First-principles data

According to HSE06 + SOC, free holes in MgBi2S4 (No. 12) has a Seebeck coefficient at 300 K and a carrier concentration of 1e+18 cm⁻³ of 584 μV K⁻¹, a Seebeck coefficient at 300 K and a carrier concentration of 1e+19 cm⁻³ of 387 μV K⁻¹, a Seebeck coefficient at 300 K and a carrier concentration of 1e+20 cm⁻³ of 202 μV K⁻¹ and a Seebeck coefficient at 300 K and a carrier concentration of 1e+21 cm⁻³ of 47 μV K⁻¹.
According to r2SCAN0, chalcopyrite copper indium telluride has a ΔHf of -0.51 eV atom⁻¹. In the lab, it shows a formation enthalpy of -107.1 kJ/mol.
According to HSE06 + SOC, InAs/InAs0.8125P0.1875 on In0.9375Ga0.0625As(110) has a conduction band offset ΔEc (positive if lower in InAs) of 0.062 eV, a valence band offset ΔEv (positive if lower in InAs0.8125P0.1875) of 0.084 eV, a theoretical energy gap of InAs of 0.318 eV and a theoretical energy gap of InAs0.8125P0.1875 of 0.464 eV.
At the r²SCAN level, NiHfP (No. 187) shows an absolute value of eQV_zz/h at the nickel nucleus of 3.76 MHz, a highest NQR transition frequency for Ni of 1.88 MHz, an EFG tensor eigenvalue Vzz for P of 0.51 ×10²¹ V/m² and an EFG asymmetry (P) of 0.00.
According to r²SCAN, Y3Mg2In4 (C2/m) has a C11 of 118 GPa, a C12 of 36.5 GPa, a C13 of 21.0 GPa, a C22 of 122 GPa, a C23 of 35.1 GPa and a C33 of 118 GPa.
According to HSEsol, otavite (cadmium carbonate) has an isotropic shear modulus of 38.1 GPa, an E_iso of 103 GPa, a Poisson coefficient ν in the isotropic approximation of 0.346, a second-order elastic constant C11 of 203 GPa, a second-order elastic constant C12 of 105 GPa and a second-order elastic constant C13 of 84.2 GPa.
According to LDA, tungsten(VI) oxide (WO3) (No. 14) has a V/N of 12.5 Å3/atom. Experimentally, WO3 (P4/nmm) has a volume of 13.83 Å³/atom (diffraction).
According to r²SCAN, Cu2Eu3Se4 (No. 143) has a ρ_calc of 6.60 g/cm³, a decomposition energy ΔEd (compound minus competing phases) of 113 meV atom⁻¹, a cohesive energy of the solid of 4.24 eV atom⁻¹ and an electronic DOS g(EF) of 0.78 per eV per atom.
According to r2SCAN+rVV10 with HSE06 band edges, AgGaS2(101) (I-42d) grown on InGaAs2(100) (P-4m2) [zincblende (110)], fit 4 has a valence band offset ΔEv (positive if lower in InGaAs2) of -0.794 eV and a conduction band offset ΔEc (positive if lower in InGaAs2) of 0.918 eV.
At the r2SCAN+rVV10 level, SnZnCuAgSe4 (No. 82) shows a ρ_calc of 5.74 g/cm³, a decomposition energy ΔEd (compound minus competing phases) of 21 meV atom⁻¹ and a cohesive energy of the solid of 3.33 eV atom⁻¹.
According to r²SCAN, ZnNiCa2(1 0 0) surface (No. 11) (terminated by Zn over Ca) has a change in distance of the outermost Zn atoms from the slab midplane on relaxation of -0.09 Å.
At the r2SCAN and r2SCAN+rVV10 level, HfAg2BaSe4 (No. 23) shows a highest polar LO phonon frequency of 251 cm^-1.
According to r²SCAN, Ni3Pt2 (P4mm) has a net magnetic moment μ of 0.65 μB per atom.
According to r2SCAN+rVV10, Cd2Mg2TeSe3 (No. 5) has an EFG tensor eigenvalue Vzz for Te of -11.0 ×10²¹ V/m² and an EFG asymmetry (Te) of 0.86.
At the HSE06 level, LaScO3(001) (Pnma) grown on BaSnO3(110) (Pm-3m) (remark: this method missed its lab check) shows a valence band offset ΔEv (positive if lower in BaSnO3) of 0.43 eV.
At the r²SCAN level, SrK2Si4 (No. 46) shows a net magnetic moment μ of 0.00 μB per atom.
According to r2SCAN+rVV10, Ge2Te3 (No. 162) has a net magnetic moment μ of 0.00 μB per atom.
According to HSE06, the (100) surface of SnHgS2 (P-1) (11.2 Å film) (remark: doubtful: it includes the strain energy of another functional's geometry) has an E_surf of 0.15 J/m^2.
At the r²SCAN level, Ba3Mg8Zn3 (Immm) shows a shear modulus of 13.7 GPa, an elastic modulus (E) of 35.1 GPa, a Poisson ratio of 0.28, a ρ_calc of 3.27 g/cm³, a bulk modulus of 25.1 GPa and a universal anisotropy of 1.1.
According to r²SCAN, a random substitutional alloy of (Al0.75Sc0.25)2O3 (No. 167) has a ΔHf of -3.37 eV atom⁻¹.
At the HSE06 level, AuFe2TlCl8 (No. 2) shows a theoretical Eg (direct) of 2.86 eV and a theoretical E_gap with SO coupling of 2.66 eV.
According to HSE06, LiZrIrPb (F-43m) has a theoretical band gap Eg of 2.01 eV.
According to r²SCAN, Al6Pt4RhCo (No. 139) has a ΔHf of -0.93 eV atom⁻¹.
At the r2SCAN+U level, CoLaTeO6 (No. 149) shows a strongest IR peak position of 495 cm^-1, an integrated IR intensity (strongest peak) of 2685 km/mol, a sum of IR intensities of 6090 km/mol and a highest polar LO phonon frequency of 731 cm^-1.
According to r2SCAN with HSE06 band edges, a missing lithium atom (VLi) in La5Li5Si4N12 (No. 117) (on the 8i (0.12, 0.29, 0.14) site) (remark: further charges may be stable) has a ZPL energy for electron capture by the 0 charge state of 2.98 eV, a Franck–Condon relaxation energy on electron trapping by the 0 charge state of 0.62 eV, an avg. phonon energy (e⁻ capture at q = 0) of 60 meV, a S (Huang–Rhys, lower bound) for e⁻ capture at q = 0 of 10.3, a classical barrier height Eb for radiationless electron capture at defect charge 0 of 2.22 eV and a peak emission energy Eem for electron capture at charge 0 (if radiative) of 2.35 eV.
According to r2SCAN with HSE06 band edges, Sb on Ge's site in SnGeO4 (I41md) (in the growth that favours it most) (remark: further charges may be stable) has an energy of formation for net charge +1 with the electron chemical potential at the VBM of -2.70 eV.
At the r2SCAN+rVV10 level, In5Ba2P5(1 0 0) surface (No. 62) (terminated by Ba over Ba and P) shows an unoccupied surface-state position below the conduction band edge of 0.10 eV and an isotropic surface stress f (tensile positive) of 0.0 N/m.
According to r2SCAN+rVV10, AlGaAs2(001) (P-4m2) [zincblende (100)] on top of C(100) (Fd-3m) has a shortest film–substrate distance of 1.95 Å.
At the r2SCAN+rVV10 with HSE06 band edges level, Cmcm La3TaO7(001) on R-3c PrAlO3(10-14) (remark: 4f levels left out) shows a valence band offset ΔEv (positive if lower in PrAlO3) of 0.70 eV and a conduction band offset ΔEc (positive if lower in PrAlO3) of 0.18 eV.
According to r2SCAN+rVV10, YIr2(111) (Fd-3m) on top of WSi2(110) (I4/mmm) has a work of separation of 3.98 J/m^2, a shortest film–substrate distance of 2.38 Å and a contact potential difference Φ(YIr2) − Φ(WSi2) of -0.76 eV.
According to r2SCAN shifted to the HSE06 gap, NASICON-type CuTi2P3O12 has a long-wavelength limit of the optical refractive index n∞ of 1.95, a clamped-ion dielectric permittivity ε(∞) of 3.81, a real refractive index (589 nm) of 2.22, a Δn (long-wavelength limit) of 0.209, a refractive-index anisotropy at 589 nm of 0.464 and a photon energy at which the direct absorption coefficient reaches 1 μm⁻¹ of 2.18 eV.
At the HISS level, PdZnSb2 (P-3m1) shows a V/N of 21.4 Å3/atom.